r2SCAN+SOC predicts that ScLaPt2Al2 [#164] (P = 8 GPa) has an atomic volume of 18.8 Å^3/atom. LDA predicts that W3GaC2 [#194] ((0001) plane strained biaxially by -2.4%) has an atomic volume of 11.8 Å^3/atom. TM gives K2SeO4 [I4/mmm] an atomic volume of 13.6 Å^3/atom. When K2SeO4 (Pnma) is measured, the volume is 17.19 Å³/atom (diffraction). r²SCAN gives the random-alloy phase of CaCu1.5Rh0.5Si2 [#139] an atomic volume of 16.2 Å^3/atom. PBEsol gives WPd6Zn [#123] an atomic volume of 14.4 Å^3/atom. HSE06 gives La2CoIrGe2 [#115] (remark: doubtful) an atomic volume of 22.0 Å^3/atom. PBEsol predicts that Mg5HgO6 [#10] has an atomic volume of 10.3 Å^3/atom. r2SCAN+rVV10 predicts that Rb2CaYbBi2 [#115] has an atomic volume of 41.7 Å^3/atom. r2SCAN+rVV10 gives GdPt2Si2 [#129] an atomic volume of 17.2 Å^3/atom. As measured, it has a volume of 17.17 Å³/atom (diffraction). LDA gives orthorhombic germanium(II) selenide (P = 2 GPa) an atomic volume of 20.5 Å^3/atom. In experiments on GeSe (Pnma) at ambient pressure, the volume is 22.57 Å³/atom (diffraction). r²SCAN gives MgCu4Sn-type MgLaNi4 an atomic volume of 14.7 Å^3/atom. vdW-DF-C09 predicts that Al3NPAs [#44] has an atomic volume of 17.5 Å^3/atom. r2SCAN+rVV10 predicts that VS4At [P-1] has an atomic volume of 26.1 Å^3/atom. SevenNet-0 (machine-learned potential) predicts that K3RbMgAs2 [#160] has an atomic volume of 40.8 Å^3/atom. r2SCAN+rVV10 predicts that Tl2LaTbSe4 [#10] has an atomic volume of 30.2 Å^3/atom. r²SCAN predicts that Ti4Co7Ge [#164] has an atomic volume of 12.7 Å^3/atom. HSE06 predicts that InGa2 [#139] (remark: doubtful: the k-mesh, or the interpolation on it, may be too coarse) has an atomic volume of 21.4 Å^3/atom. r²SCAN gives TiMnRh2 [P4/mmm] (remark: not the ground state; doubtful: it relaxed to a cell whose proportions differ from the given one's by over 8%) an atomic volume of 14.5 Å^3/atom. r²SCAN gives EuRu4P12 [#204] an atomic volume of 15.4 Å^3/atom. r²SCAN predicts that Ti4IrNi3 [R-3m] has an atomic volume of 13.7 Å^3/atom. r²SCAN gives LiAg2Al [#225] an atomic volume of 15.5 Å^3/atom. In the lab, it shows a volume of 15.74 Å³/atom (diffraction). r²SCAN gives Li2RuTaO6 [Pc] an atomic volume of 10.1 Å^3/atom. r2SCAN+rVV10 predicts that Sr2NiIr [#160] has an atomic volume of 30.0 Å^3/atom. r²SCAN predicts that MgPd3P2 [#12] has an atomic volume of 15.9 Å^3/atom.